{"formula": "P (phosphorus)", "sg": "Fmmm, orthorhombic", "case": "pressure: 3 GPa", "xc": "optB86b-vdW", "mean atomic volume [Å³/atom]": 14, "experiment": "P (Cmce) at ambient pressure: volume 19.03 Å³/atom (293 K, diffraction)"}
{"formula": "zinc blende beryllium sulfide", "sg": "F-43m, cubic", "xc": "HSE", "calculated minimum direct band gap [eV]": 6.80}
{"formula": "As1 S3 Sc4", "sg": "Cmmm, orthorhombic", "xc": "r²SCAN", "stiffness coefficient c44 [GPa]": 44.3, "stiffness coefficient c55 [GPa]": 101, "stiffness coefficient c66 [GPa]": 44.1}
{"formula": "Ag1 Cs3 F6", "sg": "I4/mmm, tetragonal", "xc": "r²SCAN", "mean Bader atomic volume of cesium [Å3]": 36.2, "mean Bader atomic volume of silver [Å3]": 14.0, "mean Bader atomic volume of fluorine [Å3]": 16.3}
{"formula": "Co6 Ge6 Zr1", "sg": "P6/mmm, hexagonal", "xc": "r²SCAN", "remark": "metallic, and in good metals electrons carry most of the heat", "Pugh's ratio B/G": 1.72, "longitudinal sound velocity [km s⁻¹]": 6.21, "S-wave velocity VS [km s⁻¹]": 3.55, "average speed of sound [km s⁻¹]": 3.95, "θD [K]": 501, "minimum lattice thermal conductivity κ_min [W/(m K)]": 1.3}
{"formula": "In1 La3 Mn1 S7", "sg": "P63, hexagonal", "case": "for T = 600 K", "xc": "r²SCAN", "lattice thermal conductivity [W/(m K)]": 0.80, "isotopically pure lattice thermal conductivity [W/(m K)]": 0.80, "lattice thermal conductivity at a grain size of 100 nm [W/(m K)]": 0.69, "lattice component of thermal diffusivity [mm²/s]": 0.47, "isochoric volumetric heat capacity [MJ/(m³ K)]": 1.70, "heat-capacity-weighted anharmonic phonon linewidth as a percentage of frequency": 6.9}
{"formula": "S6 Sc2 Ta1", "sg": "R-3, rhombohedral", "xc": "vdW-DF-cx", "total magnetic moment per atom [μB/atom]": 0.0}
{"formula": "Ba4MgSb3O12", "sg": "Im-3m", "xc": "r²SCAN", "Ba-5d N(EF) per eV per Ba atom": 0.003, "Sb-5s N(EF) per eV per Sb atom": 0.19, "Sb-5p N(EF) per eV per Sb atom": 0.025, "O-2p N(EF) per eV per O atom": 0.054}
{"formula": "C2 Hf1 Nb2", "sg": "Immm, orthorhombic", "case": "V_C^{0}, C-rich limit", "xc": "r²SCAN", "defect formation enthalpy ΔHf [eV]": 2.6}
{"formula": "Ag1 Ba1 F6", "sg": "C2/m, monoclinic", "xc": "OFR2", "mean atomic volume [Å³/atom]": 14}
{"formula": "α-copper pyrophosphate", "case": "(001) face, terminated by Cu over 2 O, from the bulk band edges", "xc": "HSE", "CBM depth below vacuum [eV]": 4.1}
{"formula": "Ba3In2WO9", "sg": "P-3m1", "xc": "r²SCAN", "minimum tungsten–oxygen bond distance d_min [Å]": 1.93, "minimum indium–oxygen bond distance d_min [Å]": 2.09, "minimum barium–oxygen bond distance d_min [Å]": 2.83}
{"formula": "C14H12FNO2", "sg": "Pc, monoclinic", "xc": "HSE", "calculated energy band gap [eV]": 3.6}
{"formula": "In2 Sn2 Sr1", "sg": "R-3m, rhombohedral", "xc": "r²SCAN", "ΔHf [eV/atom]": -0.3}
{"formula": "As2Se3 (arsenic triselenide)", "sg": "Pnma, orthorhombic", "case": "Ge_As, crystallographic site 4c, frac. coords. [0.05, 0.25, 0.17]", "xc": "DD-RSH-CAM", "remark": "The perfect crystal gains by a distortion that a defect or a carrier set off in another calculation, so it is probably unstable at 0 K, and these numbers are for the undistorted form", "trap level Et − Ev (+/-) [eV]": 0.57, "trap depth Ec − Et (+/-) [eV]": 0.63}
{"formula": "Ag2 In1 Mg4 Pd1", "sg": "R-3m, rhombohedral", "xc": "r²SCAN", "mean Bader charge on magnesium atoms [e]": 1.55, "mean Bader charge on palladium atoms [e]": -2.06, "mean Bader charge on silver atoms [e]": -1.40, "mean Bader charge on indium atoms [e]": -1.35}